DFT results

According to r2SCAN+rVV10, the rubidium potassium protactinium sulfide RbK2PaS4 [P2/m] has a valence-band separation E_v1 − E_v2 of 0.35 eV.
Experimentally, CsPbBr3 (Pnma) has a volume of 39.66 Å³/atom (293 K, diffraction). According to GGA-PBEsol, orthorhombic CsPbBr3 [Pnma] has an atomic volume of 36.7 Å³/atom.